| compound | space group | system | method | remark | result | measured |
|---|---|---|---|---|---|---|
| beta-cristobalite SiO2 | #122 | -1.5% (110) biaxial strain | GLLB-SC | - | calculated smallest direct gap 10.42 eV | unstrained SiO2 (P42/mnm): optical gap 8.75 eV (single crystal, 290 K, optical absorption threshold) |
| Ir7Sn6 | #189 | - | PBE | - | energy of formation -0.12 eV per atom | - |
| Sc4SN3 | #221 | - | rSCAN | doubtful: it includes the strain energy of another functional's geometry | energy of mixing from ScS and ScN in the Fm-3m structure 256.7 meV/atom | - |
| MgCdS2 | P213 | - | HSE06 | - | calculated least direct gap 2.39 eV | - |
| Li2TiSe3 | C2/m | - | r2SCAN+rVV10 | - | net moment 0.00 μB per atom | - |
| NbWMo2 | #225 | - | PBEsol | - | lattice constant a 6.333 Å; density 12.26 g/cm³; mean distance to the nearest neighbour 2.742 Å | - |
| CoCuAl3 | #156 | - | PBEsol | - | elastic constant C33 293.1 GPa; elastic constant C44 85.25 GPa; Drude plasma energy (mean over directions) 4.697 eV; Drude plasma energy (in the basal plane) 5.086 eV; Drude plasma energy (along c) 3.803 eV; resistivity times mean free path, ρλ (mean over directions) 15.57 10⁻¹⁶ Ω m² | - |
| In2Cu | #164 | - | SCAN | - | density of states within about 0.2 eV of the Fermi level 0.335 states/eV per atom | - |
| VPSe3 | #148 | metal: Li, role: cathode | r2SCAN+rVV10 | - | mean voltage with Li down to 1.5 V 1.94 V; capacity for Li down to 1.5 V 504 mAh/g; change of volume with Li down to 1.5 V 68 % | - |
| BaSn | #63 | - | PBE | - | volume 40.8 Å³ per atom | volume 38.53 Å³/atom (diffraction) |
| ordered GaTe0.5Se0.5 | #160 | two-dimensional crystal, 2-layer-thick film | PBEsol+D3 | doubtful | surface ionization energy 5.33 eV | - |
| galena (PbS) | - | +1% (001) biaxial strain | PBEsol | - | lowest optical phonon at the zone centre (negative if imaginary) 50.81 cm⁻¹ | - |
| PbCl2-type BaI2 | - | - | LDA | - | volume 38.9 Å³ per atom | volume 42.18 Å³/atom (diffraction) |
| IrGaSi | F-43m | wavelength: 532, thickness: 10 | PBEsol, from the optical spectrum | - | plasma energy of the free electrons 7.54 eV | - |
| zircon-type LuVO4 | I41/amd | - | LDA | - | mean electron mass 1.01 electron masses | - |
| KBC4N4 | #88 | - | r2SCAN+rVV10 | - | net moment 0.00 μB per atom | - |
| Co2Nb4O13 | #2 | - | r2SCAN+U | - | density 4.67 g/cm³ | - |
| SiP2O7 | P63/m | - | r²SCAN | - | density 2.90 g/cm³; energy above competing phases 6 meV/atom; cohesive energy 5.61 eV/atom | SiP2O7 (AIII, monoclinic, P21/c): density 3.046 g/cm³ (single crystal, X-ray density, X-ray diffraction) |
| HfZrTiN3 | #156 | Bi-for-Hf substitution, 1 in every 4 substituted | PBE | - | density of states within about 0.4 eV of the Fermi level 0.337 states/eV per atom | - |
| Ba4Mn3N6 | #60 | double counting: following, kelvin: 600 | PBEsol+DMFT at 600 K | - | magnetic ions' share of the states at the poorer edge of the gap by DMFT, taken as 0 if there is no gap or a wide band sets it 0.0 % | - |
| Ca3InP3 | Pnma | - | HSEsol | - | net moment 0.00 μB per atom | - |
| LiMg2Tl | #225 | - | r²SCAN | - | density 5.24 g/cm³; cohesive energy 1.92 eV/atom; states at Fermi level 0.23 per eV per atom | - |
| BaMg3S4 | #221 | - | PBEsol | - | shear modulus (Hill average) 37.33 GPa; Young's modulus (Hill average) 93.29 GPa; highest zone-centre vibration of the computed cell 357.4 cm⁻¹; Poisson's ratio (Hill average) 0.250; longitudinal speed of sound in a polycrystal 5.945 km/s; transverse speed of sound in a polycrystal 3.434 km/s | - |
| CaB6 | Pm-3m | - | r²SCAN | - | volume 10.1 Å³ per atom | volume 10.21 Å³/atom (diffraction) |
| MgZnO2 | P4/mmm | -1.2% biaxial strain in the (001) plane | PBEsol | - | shear modulus (Hill average) 100.1 GPa; Young's modulus (Hill average) 254.3 GPa; elastic constant C11 346.1 GPa; elastic constant C12 108.5 GPa; elastic constant C13 123.6 GPa | - |
| A15 V3Sb | Pm-3n | - | LAK | - | volume 15.3 Å³ per atom | volume 14.71 Å³/atom (diffraction) |
| Ta3Mo | Fm-3m | - | PET-OMAD-S (machine-learned potential) | - | shear modulus (Hill average) 34.65 GPa; Young's modulus (Hill average) 98.10 GPa; highest zone-centre vibration of the computed cell 203.9 cm⁻¹; energy of mixing from Mo and Ta in the Im-3m structure -63.88 meV/atom; Poisson's ratio (Hill average) 0.416; longitudinal speed of sound in a polycrystal 3.914 km/s | - |
| Rb2CrSnCl6 | #87 | - | r2SCAN+U+rVV10 | - | density 3.27 g/cm³; energy above competing phases 39 meV/atom | - |
| KNaAl2H8 | #166 | - | r2SCAN+rVV10 | - | density 1.30 g/cm³; energy above competing phases 7 meV/atom; cohesive energy 2.59 eV/atom | - |
| NaAgTiF6 | #149 | - | HSE06 | - | calculated band gap 4.27 eV | - |
| CuAu-ordered Ga0.5Al0.5N | - | +0.5% (001) biaxial strain | PBEsol | doubtful | strain normal to the (001) plane -0.567 % | - |
| MoI2Cl | Amm2 | - | r2SCAN+rVV10 | - | calculated band gap 1.76 eV | - |